Computed values

According to DFT (PBEsol), AlB2-type HfB2 in P6/mmm (remark: doubtful) has an electron-phonon resistivity at 300 K of 4.7 μΩ·cm. In experiments on HfB2 (P6/mmm), the resistivity is 11 μΩ cm.

According to DFT (PBEsol), WMo3 in P4/mmm, tetragonal has an electron-phonon resistivity at 300 K of 6.2 μΩ·cm.

At the DFT (PBEsol) level, Cu3Au-type HfRh3 (-2.4% isotropic strain within the (001) plane) shows an electron-phonon resistivity at 300 K of 10.6 μΩ·cm.

At the DFT (PBEsol) level, AlB2-type YB2 in P6/mmm (at 6 GPa) shows an electron-phonon resistivity at 300 K of 12.1 μΩ·cm. When YB2 (P6/mmm) at ambient pressure is measured, the resistivity is 39 μΩ cm (298 K).

According to DFT (PBEsol), WMo2Pt in P4/mmm has an electron-phonon resistivity at 300 K of 12.8 μΩ·cm.

According to DFT (PBEsol), H-phase Ti2CS (-2% isotropic strain within the (0001) plane) has an electron-phonon resistivity at 300 K of 12.6 μΩ·cm. When unstrained Ti2CS (MAX phase, P63/mmc) is measured, the resistivity is 52 μΩ cm (300 K, residual resistivity ratio 2.3).

According to r2SCAN meta-GGA, LuRh3B in Pm-3m has an electron-phonon resistivity at 300 K of 24.2 μΩ·cm.

At the DFT (PBEsol) level, Ta2Mo2CN in I-4m2, tetragonal shows an electron-phonon resistivity at 300 K of 28.0 μΩ·cm.

According to r2SCAN meta-GGA, Na2Sr3 in P6_3/mmc, hexagonal has an electron-phonon resistivity at 300 K of 18.1 μΩ·cm.

According to r2SCAN meta-GGA, AlB2-type TiB2 in P6/mmm, hexagonal (pressure: 3 GPa) has an electron-phonon resistivity at 300 K of 6.6 μΩ·cm. In the lab, TiB2 (P6/mmm) at ambient pressure shows a resistivity of 9 μΩ cm (298 K, probably sintered sample).

According to DFT (PBEsol), fcc Ir in Fm-3m (+1.5% biaxial strain in the (001) plane) has an electron-phonon resistivity at 300 K of 4.8 μΩ·cm. Measurements on unstrained Ir (Fm-3m) find a resistivity of 5.3 μΩ cm (293 K).

According to r2SCAN meta-GGA, α-Zr in P63/mmc has an electron-phonon resistivity at 300 K of 41.6 μΩ·cm. In experiments on it, the resistivity is 41 μΩ cm (α, hcp, 298 K).

According to r2SCAN meta-GGA, hcp Y has an electron-phonon resistivity at 300 K of 61.1 μΩ·cm. Experimentally, it has a resistivity of 57 μΩ cm (hcp, 293 K).

At the DFT (PBEsol) level, breithauptite (NiSb) in P6_3/mmc, hexagonal (uniaxial [0001] strain of +3%, laterally clamped) shows an electron-phonon resistivity at 300 K of 9.2 μΩ·cm.

At the DFT (PBEsol) level, Li4PdH4 in I4/mmm, tetragonal shows an electron-phonon resistivity at 300 K of 24.3 μΩ·cm.

According to r2SCAN meta-GGA, Ag in Fm-3m, cubic (pressure: 20 GPa) has an electron-phonon resistivity at 300 K of 1.1 μΩ·cm. When Ag (Fm-3m) at ambient pressure is measured, the resistivity is 1.61 μΩ cm (bulk).

At the r2SCAN meta-GGA level, Ti2CN in P4/mmm, tetragonal (1/1 superlattice) shows an electron-phonon resistivity at 300 K of 15.6 μΩ·cm.

According to DFT (PBEsol), LiTi3P4 in R-3m has an electron-phonon resistivity at 300 K of 77.2 μΩ·cm.

At the DFT (PBEsol) level, B2 YZn ((001) in-plane biaxial strain of +2%, no out-of-plane cell relaxation) shows an electron-phonon resistivity at 300 K of 62.2 μΩ·cm. In the lab, unstrained YZn (β' (ordered beta-brass type), Pm-3m) shows a resistivity of 30 μΩ cm (single crystal, 298 K, approximate value).

According to r2SCAN meta-GGA, YScS2 in R-3m, rhombohedral has an electron-phonon resistivity at 300 K of 31.1 μΩ·cm.

According to DFT (PBEsol), LaMg2 in P6_3/mmc, hexagonal has an electron-phonon resistivity at 300 K of 195.7 μΩ·cm.

According to r2SCAN meta-GGA, rocksalt ZrN has an electron-phonon resistivity at 300 K of 14.6 μΩ·cm. As measured, it has a resistivity of 13.6 μΩ cm (NaCl type, 298 K).

According to DFT (PBEsol), HfZrN2 in P6_3/mmc, hexagonal has an electron-phonon resistivity at 300 K of 23.1 μΩ·cm.

According to r2SCAN meta-GGA, AuCu3-type YIn3 in Pm-3m (at 2 GPa) has an electron-phonon resistivity at 300 K of 12.1 μΩ·cm. Experimentally, YIn3 (Pm-3m) at ambient pressure has a resistivity of 8 μΩ cm (single crystal, 295 K, four-wire resistance).